{"formula": "Cr4As3 (Cm, 28 atoms per cell, diffraction)", "source": "lab-measured", "unit cell volume [Å³]": 424}